Simulation summary

- yttrium orthotantalate (YTaO₄) (Cmc2₁): r2SCAN atomic volume 13.2 Å³ per atom; vs experiment: YTaO4 (P2/c): volume 12.25 Å³/atom (diffraction)
- In₂PBi (P3m1): MACE-MPA-0 (machine-learned potential) wavenumber of the lowest-lying optical phonon at the Brillouin zone centre (negative if imaginary) 22.90 1/cm
- RbSmP4O12 (C2/c): r2SCAN highest LO frequency of the IR-active modes 1353 1/cm
- CuMnF6 (P-1): r2SCAN+U formation energy -2.28 eV atom⁻¹